Benchmark for BaB6 (Pm-3m)

Young's modulus. In the lab it is 385 GPa (CaB6 type). Calculations give 322 GPa with PBE0, 307 GPa with vdW-DF-cx, 319.9 GPa with HSE06, 268.4 GPa with PET-MAD-S 1.6 (machine-learned potential), 328 GPa with HSEsol, 319 GPa with revPBE+D3, 304 GPa with rVV10, 289 GPa with vdW-DF2, 319 GPa with r²SCAN, 326 GPa with LDA, 310.4 GPa with PBEsol, 332.2 GPa with PET-OMAD-S (machine-learned potential), 300.5 GPa with PBE and 300.5 GPa with optB88-vdW.

Thermal expansion at 300 K. In the lab it is 6.8 10⁻⁶/K (CaB6 type, mean coefficient), 6.5 10⁻⁶/K, 6.47 10⁻⁶/K (298 to 1273 K) and 6.84 10⁻⁶/K (cubic). Calculations give 4.537 10⁻⁶/K with PBEsol, 1.801 10⁻⁶/K with PET-OMAD-S (machine-learned potential) and 4.83 10⁻⁶/K with PBE.

Formation energy. Experiment gives -79.6 kcal/mol, or -0.493 eV/atom (formation enthalpy, 298 K). Calculations give -0.503 eV/atom with r²SCAN, -0.529 eV/atom with PET-MAD-S 1.6 (machine-learned potential), -0.505 eV/atom with r²SCAN+D4, -0.45 eV/atom with LDA, -0.468 eV/atom with vdW-DF2, -0.441 eV/atom with PBEsol, -0.462 eV/atom with HSE06, -0.398 eV/atom with PET-OMat-S (machine-learned potential), -0.445 eV/atom with revPBE+D3, -0.511 eV/atom with r²SCAN+D3, -0.482 eV/atom with SCAN, -0.432 eV/atom with PBE, -0.47 eV/atom with optB86b-vdW and -0.46 eV/atom with MS0.

Entropy at 300 K. Experiment gives 24.52 cal/(mol K) (standard entropy, 298 K). Calculations give 80.01 J/(K mol BaB6) with PBEsol, 81.27 J/(K mol BaB6) with PBE and 76.02 J/(K mol BaB6) with PET-OMAD-S (machine-learned potential).

Lattice constant a. In the lab it is 4.276 Å. Calculations give 4.242 Å with AM05, 4.255 Å with rev-vdW-DF2, 4.299 Å with RPBE, 4.207 Å with LDA, 4.26 Å with r²SCAN+rVV10, 4.268 Å with r²SCAN, 4.256 Å with PBE0, 4.248 Å with revTPSS, 4.246 Å with PBEsol, 4.269 Å with PBE, 4.275 Å with rVV10, 4.255 Å with HSE06, 4.237 Å with HSEsol and 4.256 Å with r²SCAN+D4.